crystal & space group & system & experiment & method & average volume per atom [Å³ per atom] \\
\hline
TaV2C2 & Immm & - & - & HSE06 & 11.2 \\
SrCr2(SeO3)4 & P2/m & - & - & r²SCAN+U & 14.1 \\
C$_{13}$H$_{11}$NNiO$_{6}$ & P-1, no. 2 & - & - & r²SCAN+rVV10 & 9.3 \\
orthorhombic BaF$_{4}$OTi & Pca2$_{1}$, No. 29 & - & BaF4OTi (Pbcm): volume = 14.02 Å³/atom (diffraction) & HSE06 & 15.6 \\
Sr$_{6}$ZnIn & I4/mmm, no. 139 & - & - & r2SCAN & 43.6 \\
Hf(SO$_{4}$)$_{2}$ (hafnium(IV) sulfate) & Pnma, no. 62 & - & - & r2SCAN & 11.6 \\
C$_{13}$H$_{7}$Cl$_{2}$FO$_{2}$ & P2$_{1}$, no. 4 & - & - & r²SCAN+rVV10 & 11.2 \\
LaAcS3 & Pnma & - & - & r²SCAN+rVV10 & 26.3 \\
Cs$_{2}$SnNb$_{6}$Cl$_{18}$ & R-3, no. 148 & - & - & r²SCAN+rVV10 & 24.7 \\
Mg2CdZnS4 & R3m & - & - & LDA & 17.1 \\
SnHfO3 & R3m & - & - & rSCAN & 14.3 \\
CaBi$_{2}$ & Cmcm, no. 63 & - & volume = 30.82 Å³/atom (diffraction) & LAK & 33.3 \\
Mg$_{2}$PaN$_{3}$ & C2/m, no. 12 & - & - & r2SCAN & 12.6 \\
ZrIrGa$_{5}$ & P4/mmm, no. 123 & - & - & HSE06 & 17.1 \\
Ti4NiGaN2 & P-6m2 & - & - & PET-OMat-S (machine-learned potential) & 12.5 \\
Sc$_{2}$SbTe & P6$_{3}$/mmc, no. 194 & - & - & r2SCAN & 25.6 \\
Y$_{2}$In$_{2}$Se$_{5}$S & Cm, no. 8 & -3% uniaxial strain along [001] & - & LDA & 26.3 \\
InAl$_{15}$As$_{16}$S$_{48}$ & Cm, no. 8 & - & - & optB86b-vdW & 21.6 \\
SrAg2V4O12 & P4/nbm & - & - & r2SCAN & 14.6 \\
ZrTiS$_{2}$Se$_{2}$ & P2/m, no. 10 & - & - & r²SCAN+D3(BJ) & 22.3 \\
Na$_{2}$LiSb & P6$_{3}$/mmc, no. 194 & - & - & B1WC & 25.5 \\
SiHF$_{3}$ (trifluorosilane) & P6$_{3}$, no. 173 & at 2 GPa & - & PET-OMat-S+D3(BJ) (machine-learned potential) & 12.7 \\
Li$_{2}$BeZnSb$_{2}$ & P-4m2, no. 115 & - & - & r2SCAN & 19.8 \\
CdHfO$_{3}$ (cadmium hafnate) & R-3, no. 148 & at 6 GPa & - & PET-OMat-S (machine-learned potential) & 13.0 \\